DFT results

With r2SCAN meta-GGA, we obtain for ThCoBN (P4/nmm) an optical dielectric constant (real part, 633 nm) of 2.9 and an Im(ε) at 633 nm of 13.
Calculations on SnO/WSTe bilayer with HSE06 with r2SCAN's spin-orbit shift yield a theoretical bandgap of the bottom layer of 1.65 eV and a theoretical bandgap of the top layer of 3.96 eV.
Calculations on a neutral zirconium-site vacancy (VZr) in monoclinic Zr8Co7Bi8 (Pm, no. 6) with r2SCAN meta-GGA yield a vacancy-induced change in total magnetic moment of 0.00 μ_B.
With HSE06 hybrid DFT, we obtain for the fluorine-oxygen pair (F_i–O_i) in 4H-carborundum (remark: shallow levels aren't counted) a max. stable charge state of 1 e and a minimum stable charge of -1 e.
With r2SCAN meta-GGA, we obtain for rhombohedral Mg2AlGa3O8 (R-3m, no. 166) a hole conductivity effective mass (directional harmonic mean) of 1.433 m_0, a Hill shear modulus of 90.25 GPa, an E_VRH of 233.7 GPa, an elastic tensor component C11 of 337.6 GPa and an elastic tensor component C12 of 132.9 GPa.
With r2SCAN with HSE06 band edges, we obtain for aluminum at the boron position (AlB) in tetragonal PdB2O4 (I-42d, no. 122) (8d site (1.0, 0.25, 0.12), growth conditions most favorable to the defect) a defect formation energy with EF halfway between the VBM and CBM of 1.35 eV.
Calculations on Ta2Ni3Ge (P63/mmc) with r2SCAN meta-GGA yield an absolute local spin moment on Ta including SOC of 0.46 μ_B, an absolute local spin moment on Ni including SOC of 0.59 μ_B and a net μ_spin (SOC) of 2.94 μB per formula unit.
Calculations on monoclinic La2NiIrO6 (P21/c, no. 14) with r2SCAN+U yield a Vzz(La) of -9.76 ×10²¹ V/m², a La quadrupolar asymmetry parameter ηQ of 0.66, an absolute value of the nuclear quadrupole coupling constant of lanthanum of 48.6 MHz, a highest-frequency La NQR line of 9.93 MHz, a Vzz(Ni) of 2.03 ×10²¹ V/m² and a Ni quadrupolar asymmetry parameter ηQ of 0.61.
With r2SCAN meta-GGA, we obtain for La5RhSn2 (Pbam) a small-sphere absorption in water over the 400–700 nm range of 17 μm²/μm³ and a small-sphere absorption in water over the 700–1350 nm range of 6.3 μm²/μm³.
Calculations on orthorhombic EuAl2Se4 (Cccm, no. 66) (at a temperature of 300 K) with r2SCAN+rVV10 yield a κ_lat (a axis) of 3.8 W/m-K, a lattice thermal conductivity κl in the b direction of 1.8 W/m-K and a c-axis phonon thermal conductivity kph of 1.7 W/m-K.
With r2SCAN+U, we obtain for the (0001) surface of BeMnO3 (R-3) a surface energy γ of 0.17 J/m2.
Calculations on cubic HfTaZn4 (F-43m, no. 216) with r2SCAN meta-GGA yield an absolute value of the nuclear quadrupole coupling constant of tantalum of 413 MHz, a highest-frequency Ta NQR line of 88.4 MHz, a Vzz(Zn) of 4.92 ×10²¹ V/m², a Zn quadrupolar asymmetry parameter ηQ of 0.00, an absolute value of the nuclear quadrupole coupling constant of zinc of 14.5 MHz and a highest-frequency Zn NQR line of 4.35 MHz.
Calculations on Ti5WCo4 (P4/mmm) with DFT (PBEsol) yield a theoretical bandgap energy of 0.00 eV.
Calculations on a neutral phosphorus-site vacancy (VP) (site 4 of 8) in monoclinic In4Ga3AlP8 (Pm, no. 6) (32-atom supercell, referenced to the pure elements) with r2SCAN+rVV10+SOC (remark: doubtful: it includes the strain energy of another functional's geometry) yield an E_f of 2.89 eV.
With DFT (PBEsol), we obtain for monoclinic Rb2H2Te (C2/c, no. 15) (-0.8% isotropic strain within the (100) plane) (remark: without LO-TO splitting) a top zone-centre optical mode of 4047 cm^-1.
Calculations on Ba4As2S (Fd-3m) with r2SCAN+rVV10 yield a mean net atomic charge of Ba from Bader analysis of 1.33 e, a mean net atomic charge of As from Bader analysis of -1.89 e and a mean net atomic charge of S from Bader analysis of -1.54 e.
Calculations on TiAl2 (Cmmm) (at 4.5 GPa) with PBEsol+DMFT yield a largest persistent d-electron local moment in the paramagnet of 0.110 μ_B, a maximum short-time (τ = 0) d-shell moment of 1.651 μ_B and a m*/m_band of 1.150.
Calculations on the random-alloy phase of Mo(S0.1165Te0.8835)2 (P63/mmc, no. 194) with r2SCAN+rVV10 yield a volume per atom of 25.0 Å³/atom.
Experiment gives IrTe2 (P-3m1) a work function of 5.3 eV (single crystal, (001) face, 298 K, photoemission secondary-electron edge). With HISS, we obtain for a (001)-oriented triclinic iridium ditelluride surface (P-1, no. 2) (8.5 Å thick) a workfunction of 5.28 eV.
Calculations on orthorhombic Ca5Zn6 (Cmmm, no. 65) with r2SCAN meta-GGA yield a plasma frequency ωp of 4.39 eV, a square root of the mean-square Fermi velocity of 4.81 ×10⁵ m/s, a resistivity–mean free path product (ρλ) of 13.7 ×10⁻¹⁶ Ω m², a smallest principal plasma frequency of 3.12 eV, a maximum plasma frequency of 5.29 eV and a best-axis ρλ of 9.37 ×10⁻¹⁶ Ω m².
Calculations on ScRh2B3 (Cmcm) with r2SCAN meta-GGA yield a shortest B–B distance of 1.77 Å, a NN Rh–B separation of 2.14 Å and a NN Sc–B separation of 2.51 Å.
With r2SCAN+rVV10, we obtain for orthorhombic LaBi2Sb2 (Cmcm, no. 63) a La 5d partial density of states at the Fermi level per eV per La atom of 0.27, a La 4f partial density of states at the Fermi level per eV per La atom of 0.072, a Bi 6s partial density of states at the Fermi level per eV per Bi atom of 0.026, a Bi 6p partial density of states at the Fermi level per eV per Bi atom of 0.44, a Sb 5s partial density of states at the Fermi level per eV per Sb atom of 0.019 and a Sb 5p partial density of states at the Fermi level per eV per Sb atom of 0.23.
Calculations on tetragonal Au2Ga (I4/mmm, no. 139) with DFT (PBEsol) yield a theoretical bandgap energy of 0.00 eV.
With r2SCAN+U, we obtain for 12R-Rb2LiFeF6 (R-3m, no. 166) a crystal density of 4.05 g/cm^3 and a signed distance to the hull of all other phases (positive above) of -9 meV/atom.